Computed values

Rh4Ir in I4/m by r2SCAN → plasma frequency 8.85 eV, rms Fermi velocity 5.89 ×10⁵ m/s, resistivity times mean free path 3.95 ×10⁻¹⁶ Ω m², lowest plasma frequency 8.78 eV, highest plasma frequency 8.98 eV, resistivity times mean free path along best axis 3.84 ×10⁻¹⁶ Ω m²
NdO(NO3) in Pcca by r2SCAN+rVV10 → volume 12.2 Å³ per atom; vs measured: NdO(NO3) (Pnma): volume 14.10 Å³/atom (293 K, diffraction)